HSE gives ordered Cs₀.₂Na₀.₂Li₀.₆Cl [No. 38] a calculated band gap of 6.4 eV.
r2SCAN+rVV10 gives BaCN2 [C2/m] a calculated band gap of 3.2 eV.
PBE+SOC predicts that InAlP2 [P3m1] (+0.8% biaxial strain in the (0001) plane) has a calculated band gap of 1.5 eV. As measured, Al0.5In0.5P (alloy, F-43m) has a smallest direct gap of 2.61 eV (film, 6e+17 carriers per cm³, p-type cladding layer in laser structure, photoreflectance).
r2SCAN+rVV10 predicts that SrGaGeH [No. 156] has a calculated band gap of 0.8 eV.
DD-r2SCANH with spin-orbit coupling gives β-lead(II) oxide a calculated band gap of 3.4 eV. In the lab, PbO (Pbcm) shows a band gap of 2.8 eV (massicot (β), approximate value).
r²SCAN predicts that Cu₃AgZn₄ [No. 229] has a calculated band gap of 0.0 eV.
GGA-PBE predicts that niobium phosphide [No. 109] (at a pressure of 12 GPa) has a calculated band gap of 0.0 eV. When NbP (non-centrosymmetric tetragonal, I41md) at ambient pressure is measured, the band gap is 0 eV (metallic, no gap).
HSE06@PBE predicts that C [Fd-3m] (at 8 GPa) has a calculated band gap of 5.3 eV. In the lab, C (diamond, Fd-3m) at ambient pressure shows a band gap of 5.6 eV (300 K).
GFN1-xTB (tight binding) predicts that rock-salt AgBr [Fm-3m] (at 6 GPa) has a calculated band gap of 1.7 eV. When AgBr (Fm-3m) at ambient pressure is measured, the band gap is 2.5 eV (powder, UV-vis diffuse reflectance).
HSE gives Tb₂Se₂S [No. 71] (remark: 4f levels left out) a calculated band gap of 1.7 eV.
HSE gives KNa₂VO₄ [No. 121] a calculated band gap of 5.5 eV.
GGA-PBE gives A15 Nb3Ga [Pm-3n] a calculated band gap of 0.0 eV. In experiments on it, the band gap is 0 eV (A15, a metal, no gap).
HSE gives Cs₂Re₂Se₅ [No. 167] a calculated band gap of 1.7 eV.
GW (G0W0 from r2SCAN) predicts that AgCoP₂Se₆ [No. 15] has a calculated band gap of 1.5 eV.
r2SCAN+rVV10 gives GdS2 [P21/c] a calculated band gap of 0.6 eV.
DD-r2SCANH gives α-quartz silica [No. 154] a calculated band gap of 10.6 eV. Experimentally, it has a band gap of 9.0 eV (quartz, approximate).
GGA-PBE predicts that TlSn₂IrS₆ [No. 193] has a calculated band gap of 1.3 eV.
HSE predicts that rubidium tetrafluoroaluminate [No. 123] has a calculated band gap of 9.5 eV.
HSE predicts that RbY₂CuS₆ [No. 12] has a calculated band gap of 1.4 eV.
HSE predicts that AcSeBr [No. 14] has a calculated band gap of 3.8 eV.
HSE predicts that Li₃NbS₄ [No. 31] has a calculated band gap of 2.0 eV.
r2SCAN+rVV10 gives Mo₂Si₃ [No. 139] a calculated band gap of 0.0 eV.
PBE+U gives Sr₂HfSnO₆ [No. 83] a calculated band gap of 3.4 eV.
GGA-PBE predicts that ScAl₂N₃ [No. 156] (lattice parameters set to GaAl₂N₃ values) has a calculated band gap of 2.9 eV.